Calculated properties

With r2SCAN+U, we obtain for Ac₂CoMnO₆ in Fm3̄m a formation energy of -2.85 eV/atom. Calculations on Sc₄C₂F in R3̄m with r2SCAN yield a log moment slope with log volume of 0.82 and a hydrostatic bulk modulus of 93.4 GPa. With mBEEF, we obtain for a neutral hydrogen interstitial (Hᵢ) in Ba₂NH in R3m (28-atom cell, from the pure elements) (remark: doubtful: it includes the strain energy of another functional's geometry) a formation energy of 0.43 eV. With r2SCAN+U, we obtain for YCrTiO₆ in Cc a shear modulus of 68.6 GPa, a Young's modulus of 179 GPa, a Poisson ratio of 0.30, a density of 4.49 g/cm³, a hydrostatic bulk modulus of 149 GPa and a universal anisotropy index of 0.88. With r2SCAN, we obtain for LaAu₄ in I4/mmm a unscreened plasma energy of free electrons of 5.28 eV, a least unscreened plasma energy over polarisations of 4.70 eV, a lowest plasmon of 10.70 eV, a plasmonic quality −ε1/ε2 at 633 nm of 0.82, a sunlight absorbed by an opaque piece of 38 % and a daylight through a 10 nm film of 38 %. Calculations on CuTi₇(CO₃)₁₆ in P1̄ with r2SCAN (remark: the magnetic order is undecided) yield a largest atomic moment of 1.03 μB, a magnetisation of 0.04 T and a lead of parallel spins over the best other order of 0.0 meV per magnetic atom. Calculations on MgAl₂Se₄ in I422 with PBEsol yield a lowest optical phonon at the zone centre (negative if imaginary) of -110.8 cm⁻¹. With r2SCAN, we obtain for ZrFe3 in P63/mmc a density of 7.51 g/cm³, an energy above competing phases of 24 meV/atom, a cohesive energy of 5.05 eV/atom and a states at Fermi level of 0.50 per eV per atom. With r2SCAN, we obtain for Sc₆RuRh in I4/mmm an elastic constant (C11) of 133 GPa, an elastic constant (C12) of 77.7 GPa, an elastic constant (C13) of 57.8 GPa, an elastic constant (C33) of 87.1 GPa, an elastic constant (C44) of 47.3 GPa and an elastic constant (C66) of 66.5 GPa. Calculations on NaVSe₂ in R3̄m with r2SCAN+U and HSE06 yield an electronic permittivity of 7.69, an ionic permittivity of 8.91, a refractive index of 2.77, a birefringence of 0.773, a reflectance below the gap of 0.221 and an electronic polarisability of 14.0 Å³ per formula unit. With r2SCAN, we obtain for LuRe2 in P63/mmc an absorption of a small sphere in water (400 to 700 nm) of 13 μm²/μm³ and an absorption of a small sphere in water (700 to 1350 nm) of 3.4 μm²/μm³. With r2SCAN, we obtain for SrCu₆Sn₆ in Immm an electrons per atom (filled shells, Cu 3d) of 9.8, a band centre from the Fermi level (filled shells, Cu 3d) of -3.45 eV, an electrons per atom (filled shells, Sn 5s) of 1.6, a band centre from the Fermi level (filled shells, Sn 5s) of -7.45 eV, an electrons per atom (filled shells, Sn 5p) of 3.0 and a band centre from the Fermi level (filled shells, Sn 5p) of -3.60 eV. Calculations on K2CuP2O7 in Pnma with r2SCAN yield a volume of 14.9 Å³/atom. When K2CuP2O7 (P-421m) is measured, the volume is 14.76 Å³/atom (100 K, diffraction). With r2SCAN+rVV10, we obtain for ordered SnSe₁.₅S₀.₅ in Pm an electrons per atom (filled shells, Sn 5s) of 1.2, a band centre from the valence band top (filled shells, Sn 5s) of -7.51 eV, an electrons per atom (filled shells, Sn 5p) of 2.1, an electrons per atom (filled shells, Se 4p) of 4.4, a band centre from the valence band top (filled shells, Se 4p) of -1.98 eV and an electrons per atom (filled shells, S 3p) of 4.6. With r2SCAN, we obtain for Mg2MnGa3 in Cmcm an elastic constant (C11) of 101 GPa, an elastic constant (C12) of 40.1 GPa, an elastic constant (C13) of 37.0 GPa, an elastic constant (C22) of 135 GPa, an elastic constant (C23) of 19.2 GPa and an elastic constant (C33) of 140 GPa. Calculations on the tetragonal MnIr(110)/cubic ZnSe(110) interface with r2SCAN+rVV10 (remark: this method failed a lab check: work of separation) yield a work of separation of 1.99 J/m². With HSE06, we obtain for CaIn2O4 in Fd-3m a theoretical band gap of 3.58 eV. As measured, CaIn2O4 (Pnma) has a band gap of 3.2 eV (powder, approximate, RuO2-loaded photocatalyst). Calculations on Heusler Ru₂MnGa with revTPSS (remark: in its own antiferromagnetic order) yield a magnetic moment of 0.00 μB/atom. With r2SCAN+U, we obtain for Sr2V3O9 in Cc a spontaneous polarisation of 18.0 μC/cm² and a switching barrier upper bound of 12.1 meV/atom. With r2SCAN+rVV10, we obtain for BiInS2 in R-3m a bulk over shear modulus of 3.51, a longitudinal sound speed of 3.82 km/s, a transverse sound speed of 1.74 km/s, a mean sound speed of 1.96 km/s, a Debye temperature of 199 K and a minimum lattice thermal conductivity of 0.47 W/(m K). With r2SCAN, we obtain for KLiBi2F8 in P-1 a formation energy of -2.73 eV/atom. With r2SCAN+rVV10, we obtain for C₅H₁₀ClN₃ in P2₁2₁2₁ an electrons per atom (filled shells, C 2p) of 2.9, a band centre from the valence band top (filled shells, C 2p) of -4.65 eV, an electrons per atom (filled shells, H 1s) of 0.6, a band centre from the valence band top (filled shells, H 1s) of -5.79 eV, an electrons per atom (filled shells, N 2p) of 3.5 and a band centre from the valence band top (filled shells, N 2p) of -5.32 eV. With r2SCAN+U, we obtain for Mn3B7O13F in R3c (at 600 K) a lattice thermal conductivity (a) of 4.6 W/(m K), a lattice thermal conductivity (b) of 4.6 W/(m K) and a lattice thermal conductivity (c) of 5.4 W/(m K). Calculations on lanthanum on the yttrium site (La_Y) in Y₂(CO₃)₃ in I2₁3 with r2SCAN with HSE06 band edges yield a transition level above valence band (0/-2) of 6.45 eV, a transition level below conduction band (0/-2) of 1.28 eV, a transition level above valence band (-2/-3) of 6.95 eV and a transition level below conduction band (-2/-3) of 0.78 eV. Calculations on AcPt₃Zn₂ in P6/mmm with r2SCAN yield an absorption of a small sphere in water (400 to 700 nm) of 18 μm²/μm³ and an absorption of a small sphere in water (700 to 1350 nm) of 4.3 μm²/μm³. With r2SCAN+rVV10, we obtain for Cs₄CaSn₃Cl₁₂ in Im3̄m a theoretical band gap with spin-orbit coupling of 1.66 eV. Calculations on Y6Ge2SbS3 in C2/m with r2SCAN yield a field gradient Vzz (Ge) of 0.92 ×10²¹ V/m², a field gradient's asymmetry (Ge) of 0.31, a quadrupole coupling size (Ge) of 4.38 MHz, a highest NQR line (Ge) of 0.724 MHz, a field gradient Vzz (Sb) of 2.50 ×10²¹ V/m² and a field gradient's asymmetry (Sb) of 0.61. With HSE06 + spin-orbit coupling, we obtain for Nb₅Ga₁₃ in Cmmm a undoped Seebeck coefficient with scattering by density of states (300 K) of -5 μV/K. With r2SCAN+rVV10, we obtain for AgCdInSe₃ in Cm an elastic constant (C44) of 15.2 GPa, an elastic constant (C55) of 14.1 GPa, an elastic constant (C66) of 8.7 GPa, an elastic constant (C15) of -2.5 GPa, an elastic constant (C25) of -5.0 GPa and an elastic constant (C35) of 6.1 GPa. Calculations on a dilute Ni impurity in fluorite-type CoSi₂ in Fm3̄m with r2SCAN (remark: it replaces Co) yield a heat of solution at saturation of -0.04 eV and a change of volume of 0.7 Å³ per solute atom. With a Pourbaix diagram (r2SCAN, with tabulated energies of ions and oxides), we obtain for Sr₄Al₆O₁₂Te sodalite (pH: 7) a driving force to decompose in water at pH 7 and 1.23 V of 0.48 eV per atom and a share of its atoms other than O and H that dissolve or leave as gas at pH 7 and 1.23 V of 46 %. Calculations on BaLaSi2Ge2 in P-3m1 (on the lattice of BaLaAl2Ge2) with PBEsol yield a density of states within about 0.2 eV of the Fermi level of 0.536 states/eV per atom, a Drude plasma energy (mean over directions) of 4.649 eV, a Drude plasma energy (in the basal plane) of 5.204 eV, a Drude plasma energy (along c) of 3.270 eV, a resistivity times mean free path, ρλ (mean over directions) of 14.44 10⁻¹⁶ Ω m² and a resistivity times mean free path, ρλ (in the basal plane) of 12.14 10⁻¹⁶ Ω m².